First-principles data

Compound  Symmetry  Case  Functional  Remark  Result  expt.
LiTlSm2S4  Cmcm, #63  -  r2SCAN+rVV10  -  mean atomic volume 24.4 Å³/atom  -
NiV5(PO4)6  P1  -  r2SCAN+U  -  spontaneous magnetization 0.027 T  -
MgZn3O4  Amm2, #38  -  DFT-HSE06  -  calculated Eg 3.06 eV  Mg0.25Zn0.75O (alloy, wurtzite, P63mc): band gap = 3.8 eV (film, 300 K, optical absorption)
Li6Co2OF11  P1, #1  -  DFT-HSE06  -  calculated Eg 3.11 eV  -
CsK4Ag3F12  Im-3, #204  -  DFT-r2SCAN  -  mean atomic volume 19.0 Å³/atom  -
amorphous HfSiO4  -  Mo on Hf's site  DFT-HSE06  this method failed its lab check; a learned potential made the glass  standard deviation of the (+2/+1) trap level above EV among sites 0.40 eV; standard deviation of the (+1/0) trap level above EV among sites 0.21 eV; standard deviation of the (0/-1) trap level above EV among sites 0.22 eV  -
In2O3–SnO2–ZnO glass (23.5 mol% In2O3, 38.3 mol% SnO2, 38.3 mol% ZnO)  -  -  r2SCAN with HSE06's shift  a learned potential made the glass  optical constant n at 633 nm 2.113  -
SrCa(CO3)2  Pmc21, #26  Li incorporated on the Sr sublattice  r2SCAN with HSE06 band edges  further charges may be stable  acceptor ionization energy (0/−) 1.90 eV; E_CBM - E(0/−) 4.89 eV  -
Ba3B10O17Br2  C2/c, #15  -  DFT-HSE06  -  calculated Eg 5.85 eV  -
delta-Pd2Al3  -  biaxial ε∥ = +2%, (11-20) plane  PET-OMat-S (machine-learned potential)  -  lowest zone-center optical phonon frequency (negative if imaginary) 125.1 cm-1  -
Sr2Ge2Si  C2/m, #12  -  DFT-r2SCAN  -  ρλ along the worst axis 79.6 ×10⁻¹⁶ Ω m²  -
ScRuNiIn  F-43m  -  DFT-r2SCAN  -  mass density 8.423 g/cm³; mean nearest-neighbor separation 2.735 angstrom; length of lattice vector a 6.316 angstrom; mean distance between the indium site and the 8 closest atoms 2.735 angstrom  -